DFT results

crystal, symmetry, system, functional, remark, result, measured
monoclinic SiAs, C2/m, -, GW (G0W0@r²SCAN), -, computed electronic band gap 1.76 eV, "band gap = 1.45 eV (powder, diffuse reflectance)"
AgBi₂ScS₅, "Cmc2₁, #36", -, DFT-HSE06, -, computed electronic band gap 1.64 eV, -
BaO₃, "Aea2, #41", -, DFT-r2SCAN, -, "largest thickness-shear coupling k² 9.7 %; highest transverse thin-film piezoelectric coefficient e31,f 0.72 C/m²; highest piezoelectric harvester figure of merit 7.6 GPa", -
SrCa3Al3Si5, P-6m2, -, DFT-r2SCAN, -, total magnetic moment per atom 0.00 Bohr magnetons per atom, -
In2HfS3, P21/m, -, HSE06 + spin-orbit coupling, -, ratio of electrical conductivity to relaxation time at 300 K without doping 0.35 ×10¹⁸ per Ω m s; ratio of electrical conductivity to relaxation time at 600 K without doping 2.4 ×10¹⁸ per Ω m s; ratio of electrical conductivity to relaxation time at 900 K without doping 5.4 ×10¹⁸ per Ω m s, -
Pt₂B, "P2₁/c, #14", -, DFT-r2SCAN, "metallic, and in good metals electrons carry most of the heat", K/μ 4.73; longitudinal sound velocity vL 4.28 km/s; transverse elastic wave velocity vt 1.74 km/s; average sound speed v_avg 1.97 km/s; Debye temperature (ΘD) 249 K; κ_min 0.78 W/m-K, -
CuInSe₂(110)/CuAlTe₂(110) stack, -, -, r²SCAN+rVV10 with dielectric-dependent hybrid r²SCAN band edges, -, valence band offset of CuInSe₂ with respect to CuAlTe₂ -0.20 eV, -
CaIr3Si2, Imma, -, DFT-r2SCAN, -, C44 115 GPa; C55 88.1 GPa; C66 90.7 GPa, -
RbSrCl₃ (001), "Pnma, #62", film 15.2 angstroms in thickness, r²SCAN+SOC, -, VBM depth below vacuum 7.06 eV, -
diamond cubic Si, Fd-3m, Bi on Si's site next to Sb on Si's site, DFT-HSE06, -, "binding energy Eb (Bi(Si)[1+] + Sb(Si)[1+] -> (Bi(Si)–Sb(Si))[2+], energy cost of separating the pair) -0.50 eV; binding energy Eb (Bi(Si)[0] + Sb(Si)[1+] -> (Bi(Si)–Sb(Si))[1+], energy cost of separating the pair) -0.19 eV; binding energy Eb (Bi(Si)[0] + Sb(Si)[1+] + e⁻ -> (Bi(Si)–Sb(Si))[0], energy cost of separating the pair) 0.09 eV", -
Sc₄IrAl₃, "Pmmm, #47", -, DFT-r2SCAN, -, bulk modulus B0 98 GPa, -
C₁₉H₁₁Cl₂CuN₃OS₂, "P-1, #2", -, r²SCAN+rVV10, -, size of the O NMR quadrupolar coupling CQ 8.96 MHz; highest-frequency O NQR line 2.62 MHz, -
Co₃RhAl₄, "P4/mmm, #123", -, DFT-r2SCAN, -, mean Bader basin volume V_Bader of Co 17.9 Å3; mean Bader basin volume V_Bader of Rh 21.0 Å3; mean Bader basin volume V_Bader of Al 5.1 Å3, -
NiSc2SnO6, R3, -, r²SCAN+U, -, m* of holes parallel to the (001) plane 12 m0; hole effective mass along [001] 6.7 m0, -
rutile tin dioxide, -, hydrogen–vacancy complex (Hᵢ–Vac(Sn)), DFT-HSE06, the host may rearrange around v_Sn–H_i(0); v_Sn–H_i can rearrange into a lower defect, total magnetisation (charge state 0) 1 Bohr magnetons, -
Ti₁₀PbSi, "C2/m, #12", -, DFT (LDA), doubtful: it includes the strain energy of another functional's geometry, formation energy from the elements -0.16 eV per atom, -
Pd₁₃Se₂, "P-1, #2", -, DFT-r2SCAN, -, G 24.6 GPa; modulus of elasticity in tension 69.6 GPa; Poisson's ratio 0.42; density 11 g/cm³; bulk modulus B 131 GPa; universal anisotropy index A^U 4.6, -
AuGaSe₂, "I-42m, #121", -, DFT-r2SCAN, -, volume per atom 26.7 Å³ per atom, -
YAlTeO₆, "P312, #149", -, DFT-r2SCAN, -, density 5.28 g/cm³; energy above the convex hull of competing phases -11 meV/atom; cohesive energy Ec 5.60 eV per atom, -
ZrSiC₂, "Pmm2, #25", -, DFT (LDA), doubtful, avg. Fermi velocity vF 5.759 10⁵ m/s, -
FeSeS, "Pmn2₁, #31", 300 K, DFT-r2SCAN, -, 50% thermal conductivity accumulation frequency at 100 nm grain size 137 1/cm; 90% thermal conductivity accumulation frequency at 100 nm grain size 259 1/cm, -
barium gadolinium fluoride, "C2/c, #15", -, DFT-r2SCAN, -, total magnetic moment per atom 1.00 Bohr magnetons per atom, -
ZrCuSiAs-type LaZnAsO (101), -, "As termination above ZnO, from the bulk band edges", DFT-HSE06, -, surface electron affinity 3.49 eV, -
Ba5Nb4O15, P-3m1, electrons, HSE06 + spin-orbit coupling, -, S at carrier concentration 1e+18 cm⁻³ and T = 900 K -772 μV/K; S at carrier concentration 1e+19 cm⁻³ and T = 900 K -574 μV/K; S at carrier concentration 1e+20 cm⁻³ and T = 900 K -378 μV/K; S at carrier concentration 1e+21 cm⁻³ and T = 900 K -192 μV/K, -